With DFT-HSE06, we obtain for La3 Mo2 O10 (space group P1, No. 1) a calculated minimum direct band gap of 1.60 eV. Calculations on K2Si4O9 (space group P63/m) with PBE0 yield an a of 6.636 Å and a unit-cell parameter c of 9.534 Å. When it is measured, a = 6.612, c = 9.51 Å (high-pressure phase K2SiSi3O9). Calculations on hedenbergite (CaFeSi2O6) with HSEsol yield a calculated minimum direct band gap of 3.49 eV. Calculations on Al3 Au1 V12 (space group Pmmm, No. 47) with DFT-r2SCAN yield a normalized volume derivative of the magnetic moment, (V/M)(dM/dV) of 6.97 and a modulus of hydrostatic compression of 132 GPa. Calculations on Mg2In5 (space group C2/c) with DFT-r2SCAN yield a ħω_p (intraband, unscreened) of 7.11 eV, a lowest bare plasma energy over all polarisations of 6.84 eV, a lowest plasmon energy of 11.23 eV, a localised surface plasmon Q factor (−ε_1/ε_2) for 633 nm light of 3.1, a solar absorptivity of the opaque material of 9 % and a visible transmittance T_vis at a film thickness of 10 nm of 16 %. With DFT-r2SCAN, we obtain for the (110) surface plane of Ba2 Hf1 O6 Pt1 (space group Fm-3m, No. 225) (terminated by a half layer of O, with Ba2PtHfO2 beneath) a γ_surf of 1.7 J/m2. Calculations on Ta1 Te5 Y2 (space group P-1, No. 2) with r2SCAN+rVV10 (remark: the magnetic order is undecided) yield a magnetic moment per atom of 0.0 μ_B/atom. Calculations on Bi1 La6 S2 Se3 (space group C2/m, No. 12) with r2SCAN+rVV10 yield a principal EFG component V_zz at the Bi site of 2.42 ×10²¹ V/m², a quadrupole asymmetry parameter for bismuth of 0.66, an abs(C_Q) for Bi of 24.7 MHz, a highest ν_NQR(Bi) of 3.97 MHz, a principal EFG component V_zz at the S site of -0.68 ×10²¹ V/m² and a quadrupole asymmetry parameter for sulfur of 0.19. Calculations on Nb6 Ta1 V1 (space group Cmmm, No. 65) with DFT-r2SCAN yield a Fermi-level density of states g(E_F) in the presence of SOC of 1.23 per eV per atom and a cohesive energy E_c including the spin-orbit interaction of 6.26 eV/atom. Calculations on Nb3 S6 Y1 (space group P63/mcm, No. 193) (at 300 K) with DFT-r2SCAN yield a κ_ph of 12 W/(m K), a lattice contribution to thermal conductivity in the isotopically pure limit of 12 W/(m K), a lattice thermal conductivity at a crystallite size of 100 nm of 6.4 W/(m K), a phonon thermal diffusivity of 6.6 mm²/s, a ρc_v of 1.78 MJ/(m³ K) and a mode-heat-capacity-weighted average anharmonic linewidth as a percentage of frequency of 0.46. With DFT-HSE06, we obtain for VTi3Si2Ge2 (space group Pm) a density of states N(E) averaged over approximately E_F ± 0.2 eV of 0.412 states/eV per atom. Calculations on a Li_Ca center in Ca2 O4 Zr1 (space group Pbam, No. 55) with r2SCAN with HSE06 band edges (remark: further charges may be stable) yield an emission FWHM at room temperature for electron capture in charge state 0 of 0.69 eV. With r2SCAN+U, we obtain for Cs2NaNiF6 (space group C2/m) an E above hull of 0.0 meV per atom and a density of 4.61 g/cm3. Calculations on electrons in Al1 As1 Cd1 Se1 (space group R3m, No. 160) with r2SCAN + spin-orbit coupling yield a Seebeck coefficient α for a doping density of 1e+18/cm³ at 600 K of -318 uV/K, a Seebeck coefficient α for a doping density of 1e+19/cm³ at 600 K of -142 uV/K and a Seebeck coefficient α for a doping density of 1e+20/cm³ at 600 K of -46 uV/K. Calculations on the (40-1) surface plane of Te4 Ti3 (space group C2/m, No. 12) (terminated by a half layer of TiTe2, with Ti beneath) with r2SCAN+rVV10 yield a mean in-plane tensile surface stress of 0.2 N/m. Calculations on ThCu2Ge2 (space group I4/mmm) with DFT-r2SCAN yield an average imaginary part of the interband relative permittivity (800–2500 nm) of 27. Calculations on electrons in ordered ZnTe0.75Se0.25 (space group P-43m, No. 215) with HSE06 + spin-orbit coupling yield a Seebeck coefficient α for a doping density of 1e+18/cm³ at 900 K of -466 uV/K, a Seebeck coefficient α for a doping density of 1e+19/cm³ at 900 K of -276 uV/K and a Seebeck coefficient α for a doping density of 1e+20/cm³ at 900 K of -120 uV/K. Calculations on Al6 Sc5 Y1 (space group Immm, No. 71) with DFT-r2SCAN yield a B_0 of 78 GPa. With r2SCAN+U, we obtain for NaFe3(PO4)3 (space group C2/c) a mean atomic volume of 11 Å³ per atom. In experiments on it, the volume is 11.54 Å³/atom (diffraction). With r2SCAN + spin-orbit coupling, we obtain for electrons in Ge3 Se1 Te2 (space group Pmmn, No. 59) (remark: The undoped crystal's own electrons and holes change the coefficient by 10 μV/K or more up to 10¹⁸ per cm³ at 300 K, up to 10¹⁹ at 600 K and up to 10²⁰ at 900 K, and the second set's often at heavier doping and lower temperature too. Those values, of which some even have their sign reversed, hang on the gap, and on giving electrons and holes the same relaxation time. r2SCAN usually makes a gap too narrow. HSE06 gives these bands a gap of 0.44 eV) a Seebeck coefficient α for a doping density of 1e+20/cm³ at room temperature of -158 uV/K and a Seebeck coefficient α for a doping density of 1e+21/cm³ at room temperature of -71 uV/K. Calculations on Be1 Hg4 In2 Te8 (space group I-4m2, No. 119) with r2SCAN+rVV10 yield an E_form of -0.3 eV/atom. With r2SCAN+rVV10, we obtain for Ag2 Ba1 Ga1 Se4 (space group I222, No. 23) a shear elastic modulus of 19.9 GPa, a Young's modulus of 52.5 GPa, a Poisson coefficient of 0.32, a density of 6.04 g/cm3, a modulus of hydrostatic compression of 46.3 GPa and a universal anisotropy index A^U of 0.41. With DFT-r2SCAN, we obtain for Pt1 Rh3 (space group Pm-3m, No. 221) a reflectivity at 450 nm of 77 %, a reflectivity at 550 nm of 81 %, a reflectivity at 633 nm of 81 % and a reflectivity at 650 nm of 81 %. Calculations on a Sc_Ba center in Ba1 O10 Sc2 Si3 (space group P21/m, No. 11) with DFT-HSE06 yield a (+/0) charge transition level above the VBM of 4.56 eV, a (+/0) charge transition level below the CBM of 2.27 eV, a (0/2-) charge transition level above the VBM of 5.97 eV, a (0/2-) charge transition level below the CBM of 0.87 eV, a (2-/3-) charge transition level above the VBM of 6.46 eV and a (2-/3-) charge transition level below the CBM of 0.38 eV.